At the r²SCAN level, Ba₃TiO₅ (barium titanium oxide) in I4/mcm, #140 shows a bulk/shear modulus ratio of 1.98, a longitudinal speed of sound of 4.73 km s⁻¹, a S-wave velocity VS of 2.60 km s⁻¹, a mean sound velocity vm of 2.90 km s⁻¹, a Debye temperature θD of 331 K and a κph,min of 0.81 W/m-K.
At the r²SCAN level, copper dissolved at low concentration in zirconium(III) nitride (ZrN) in R3̄m, #166 shows a lattice volume change per dissolved copper atom of -1.1 Å^3 and a ΔH_sol(saturation) − ΔH_sol(elemental reference) of 0.00 eV.
Experimentally, CuAlO2 (R-3m) has a volume of 10.04 Å³/atom (diffraction). According to rigid-ion Morse (force field), delafossite CuAlO2 in R-3m has a volume per atom of 9.8 Å^3/atom.
According to Boltzmann equation in PET-MAD, on a structure that the potential relaxed and DFT didn't, Tl3InSe3 in P-1 (temperature: 300) has a mean relative phonon linewidth at room temperature (BTE, machine-learning potential) of 12.60 %.
According to r2SCAN with HSE06 band edges, a germanium interstitial (Geᵢ) in strontium orthogermanate (Sr₂GeO₄) in P2₁/c, #14 (in the growth environment that most promotes this defect) (remark: further charges may be stable) has a formation energy in the -2 charge state with the Fermi level at the valence band maximum of 13.43 eV.
According to vdW-DF-cx, antiperovskite La₃AlN has an average DOS within approximately ±0.4 eV of the Fermi level of 0.582 states/eV per atom.
At the r²SCAN level, berthierite (FeSb2S4) in Pnma shows a site-averaged Fe spin moment (incl. induced contributions) of 3.92 Bohr magnetons.
According to GGA-PBEsol, Y2HfN in Immm has a lowest q = 0 optical phonon frequency ν_opt (minus sign if imaginary) of 119.8 cm⁻¹.